PBEsol + SOC predicts that tetragonal Pd5TlP (P4/mmm, No. 123) has a plasma energy of 3.2 eV, a root mean square Fermi speed of 0.66 ×10⁶ m/s, a states of both spins at Fermi level of 0.14 per eV per atom, an electron phonon coupling lambda of 0.12, a transport electron phonon coupling of 0.12 and a phonon energy below which half of the transport coupling lies of 13 meV.

PBEsol + SOC gives orthorhombic La2Rh2Au (Cmmm, No. 65) a plasma energy (a) of 3.9 eV, a plasma energy (b) of 2.8 eV and a plasma energy (c) of 3.3 eV.

r²SCAN predicts that hexagonal YMgAg (P-62m, No. 189) has a plasma energy of 3.8 eV, a root mean square Fermi speed of 0.40 ×10⁶ m/s, a states of both spins at Fermi level of 0.81 per eV per atom, an electron phonon coupling lambda of 0.41, a transport electron phonon coupling of 0.44 and a phonon energy below which half of the transport coupling lies of 12 meV.

r²SCAN predicts that Sc6SiSe5 (C2/m) has a plasma energy of 3.7 eV, a root mean square Fermi speed of 0.46 ×10⁶ m/s, a states of both spins at Fermi level of 0.51 per eV per atom, an electron phonon coupling lambda of 0.30, a transport electron phonon coupling of 0.35 and a phonon energy below which half of the transport coupling lies of 21 meV.

r²SCAN gives hexagonal HfCuSn (P6_3mc, No. 186) a plasma energy (a) of 2.3 eV and a plasma energy (c) of 4.6 eV.

r²SCAN predicts that rock-salt ZrC (Fm-3m) has a plasma energy of 3.2 eV, a root mean square Fermi speed of 0.63 ×10⁶ m/s, a coupling weighted logarithmic mean phonon energy of 41 meV, a coupling weighted root mean square phonon energy of 49 meV, a lambda times mean square phonon energy of 470 meV² and a phonon energy below which half of lambda lies of 53 meV.

r²SCAN gives Sc2GeSe (R-3m) a plasma energy of 2.5 eV, a root mean square Fermi speed of 0.57 ×10⁶ m/s, a states of both spins at Fermi level of 0.15 per eV per atom, an electron phonon coupling lambda of 0.13, a transport electron phonon coupling of 0.14 and a phonon energy below which half of the transport coupling lies of 28 meV.

PBEsol gives monoclinic Rh2Ga9 (Pc, No. 7) a plasma energy of 3.1 eV, a root mean square Fermi speed of 0.50 ×10⁶ m/s, a coupling weighted logarithmic mean phonon energy of 11 meV, a coupling weighted root mean square phonon energy of 14 meV, a lambda times mean square phonon energy of 110 meV² and a phonon energy below which half of lambda lies of 11 meV.

r²SCAN predicts that tetragonal CaRh2P2 (I4/mmm, No. 139) has a plasma energy of 3.0 eV, a root mean square Fermi speed of 0.29 ×10⁶ m/s, a coupling weighted logarithmic mean phonon energy of 24 meV, a coupling weighted root mean square phonon energy of 29 meV, a lambda times mean square phonon energy of 490 meV² and a phonon energy below which half of lambda lies of 23 meV.

PBEsol + SOC gives tetragonal TaMoC (P4/nmm, No. 129) a plasma energy of 5.9 eV, a root mean square Fermi speed of 0.51 ×10⁶ m/s, a states of both spins at Fermi level of 0.63 per eV per atom, an electron phonon coupling lambda of 0.92, a transport electron phonon coupling of 0.99 and a phonon energy below which half of the transport coupling lies of 18 meV.

r²SCAN gives Zr2AlC (R-3m) a plasma energy of 4.0 eV, a root mean square Fermi speed of 0.61 ×10⁶ m/s, a states of both spins at Fermi level of 0.29 per eV per atom, an electron phonon coupling lambda of 0.37, a transport electron phonon coupling of 0.38 and a phonon energy below which half of the transport coupling lies of 16 meV.

PBEsol + SOC predicts that WAlB MAB phase has a plasma energy (a) of 4.1 eV, a plasma energy (b) of 2.0 eV and a plasma energy (c) of 3.1 eV.

PBEsol + SOC gives full-Heusler YPd2Sn a plasma energy of 4.3 eV, a root mean square Fermi speed of 0.53 ×10⁶ m/s, a states of both spins at Fermi level of 0.48 per eV per atom, an electron phonon coupling lambda of 1.43, a transport electron phonon coupling of 1.68 and a phonon energy below which half of the transport coupling lies of 3.8 meV. Experimentally, YPd2Sn (Fm-3m) has an electron–phonon coupling constant of 0.7 (polycrystal, by McMillan's formula, inverted McMillan formula from Tc and the Debye temperature).

PBEsol + SOC predicts that B19 WIr has a plasma energy of 6.0 eV, a root mean square Fermi speed of 0.58 ×10⁶ m/s, a states of both spins at Fermi level of 0.60 per eV per atom, an electron phonon coupling lambda of 0.41, a transport electron phonon coupling of 0.41 and a phonon energy below which half of the transport coupling lies of 19 meV.

r²SCAN gives orthorhombic Er3Ir3Ga8 (Immm, No. 71) a plasma energy of 3.0 eV, a root mean square Fermi speed of 0.37 ×10⁶ m/s, a coupling weighted logarithmic mean phonon energy of 13 meV, a coupling weighted root mean square phonon energy of 16 meV, a lambda times mean square phonon energy of 120 meV² and a phonon energy below which half of lambda lies of 12 meV.

r²SCAN gives orthorhombic BaPd4B (Pnma, No. 62) a plasma energy of 2.8 eV, a root mean square Fermi speed of 0.48 ×10⁶ m/s, a coupling weighted logarithmic mean phonon energy of 14 meV, a coupling weighted root mean square phonon energy of 26 meV, a lambda times mean square phonon energy of 120 meV² and a phonon energy below which half of lambda lies of 12 meV.

PBEsol predicts that MgCo (Fd-3m) has a plasma energy (carriers by spin, majority) of 2.5 eV, a states at Fermi level (carriers by spin, majority) of 0.20 per eV per atom, an electron phonon coupling lambda (carriers by spin, majority) of 0.14, a transport electron phonon coupling (carriers by spin, majority) of 0.14, a plasma energy (carriers by spin, minority) of 1.3 eV and a states at Fermi level (carriers by spin, minority) of 0.95 per eV per atom.

r²SCAN gives orthorhombic Sr3In5 (Cmcm, No. 63) a plasma energy (a) of 3.4 eV, a plasma energy (b) of 1.8 eV and a plasma energy (c) of 2.2 eV.

PBEsol + SOC predicts that orthorhombic Ag3Sn (Imm2, No. 44) has a plasma energy of 7.2 eV, a root mean square Fermi speed of 1.15 ×10⁶ m/s, a coupling weighted logarithmic mean phonon energy of 9.0 meV, a coupling weighted root mean square phonon energy of 11 meV, a lambda times mean square phonon energy of 40 meV² and a phonon energy below which half of lambda lies of 9.0 meV.

r²SCAN predicts that L12 ScIn3 has a plasma energy of 6.3 eV, a root mean square Fermi speed of 0.79 ×10⁶ m/s, a coupling weighted logarithmic mean phonon energy of 12 meV, a coupling weighted root mean square phonon energy of 15 meV, a lambda times mean square phonon energy of 130 meV² and a phonon energy below which half of lambda lies of 13 meV.

PBEsol + SOC predicts that hexagonal HfPtAl (P-62m, No. 189) has a plasma energy of 2.9 eV, a root mean square Fermi speed of 0.32 ×10⁶ m/s, a coupling weighted logarithmic mean phonon energy of 8.6 meV, a coupling weighted root mean square phonon energy of 13 meV, a lambda times mean square phonon energy of 100 meV² and a phonon energy below which half of lambda lies of 7.3 meV.

r²SCAN predicts that tetragonal ThCu2Si2 (I4/mmm, No. 139) has a plasma energy of 3.7 eV, a root mean square Fermi speed of 0.57 ×10⁶ m/s, a states of both spins at Fermi level of 0.27 per eV per atom, an electron phonon coupling lambda of 0.30, a transport electron phonon coupling of 0.31 and a phonon energy below which half of the transport coupling lies of 13 meV.

r²SCAN gives tetragonal Sc2PdAl8 (P4/mmm, No. 123) a plasma energy of 4.9 eV, a root mean square Fermi speed of 0.74 ×10⁶ m/s, a states of both spins at Fermi level of 0.29 per eV per atom, an electron phonon coupling lambda of 0.25, a transport electron phonon coupling of 0.26 and a phonon energy below which half of the transport coupling lies of 27 meV.

r²SCAN predicts that ScZnAl2 (P4/mmm) has a plasma energy (a) of 5.5 eV and a plasma energy (c) of 5.8 eV.

PBEsol predicts that orthorhombic FePd3Pt2 (Cmmm, No. 65) has a plasma energy (carriers by spin, majority) of 4.7 eV, a states at Fermi level (carriers by spin, majority) of 0.33 per eV per atom, an electron phonon coupling lambda (carriers by spin, majority) of 0.18, a transport electron phonon coupling (carriers by spin, majority) of 0.18, a plasma energy (carriers by spin, minority) of 3.2 eV and a states at Fermi level (carriers by spin, minority) of 0.57 per eV per atom.

r²SCAN predicts that tetragonal ScAg2 (I4/mmm, No. 139) has a plasma energy of 4.4 eV, a root mean square Fermi speed of 0.62 ×10⁶ m/s, a coupling weighted logarithmic mean phonon energy of 14 meV, a coupling weighted root mean square phonon energy of 19 meV, a lambda times mean square phonon energy of 51 meV² and a phonon energy below which half of lambda lies of 14 meV.

r²SCAN gives Y2MgGe2 (P4/mbm) a plasma energy (a) of 2.3 eV and a plasma energy (c) of 3.3 eV.

PBEsol + SOC predicts that cubic PtCu3 (Pm-3m, No. 221) has a plasma energy of 6.3 eV, a root mean square Fermi speed of 0.58 ×10⁶ m/s, a coupling weighted logarithmic mean phonon energy of 14 meV, a coupling weighted root mean square phonon energy of 18 meV, a lambda times mean square phonon energy of 54 meV² and a phonon energy below which half of lambda lies of 14 meV.

r²SCAN gives orthorhombic Sc3Mg4Al (Immm, No. 71) a plasma energy (a) of 3.6 eV, a plasma energy (b) of 3.4 eV and a plasma energy (c) of 2.8 eV.

r²SCAN predicts that tetragonal LaRu2Ge2 (I4/mmm, No. 139) has a plasma energy (a) of 3.2 eV and a plasma energy (c) of 5.2 eV.

r²SCAN gives B2 ScZn (Pm-3m) a plasma energy of 4.7 eV, a root mean square Fermi speed of 0.47 ×10⁶ m/s, a states of both spins at Fermi level of 0.73 per eV per atom, an electron phonon coupling lambda of 0.32, a transport electron phonon coupling of 0.42 and a phonon energy below which half of the transport coupling lies of 15 meV.

r²SCAN predicts that hexagonal Nb4InAlC2 (P-6m2, No. 187) has a plasma energy (a) of 5.0 eV and a plasma energy (c) of 2.4 eV.